Experimental results

composition	cell volume V (experimental)
InTeO3F (P21/c, 24 atoms per cell, 293 K, diffraction)	344.3 Å³, or 14.35 Å³ per atom
Sc4C3 (anti-Th3P4 type, I-43d, 28 atoms per cell)	374.3 Å³, or 13.37 Å³ per atom
In2CuO4 (I4/mmm, 14 atoms per cell, diffraction)	189.1 Å³, or 13.51 Å³ per atom
ErZnPt (Pnma, 12 atoms per cell, single crystal, single-crystal X-ray diffraction)	227 Å³, or 18.92 Å³ per atom
CaSn(BO3)2 (R-3, hexagonal axes, Z = 3)	326.3 Å³, or 10.88 Å³ per atom
Ho2Zn17 (R-3m, hexagonal axes, Z = 3, diffraction)	911.9 Å³, or 16.00 Å³ per atom
Mg2SnO4 (spinel, Fd-3m, 56 atoms per cell)	644.1 Å³, or 11.50 Å³ per atom
NH11CdC9O6Cl2 (P-1, Z = 2, 300 K, diffraction)	686.4 Å³, or 11.44 Å³ per atom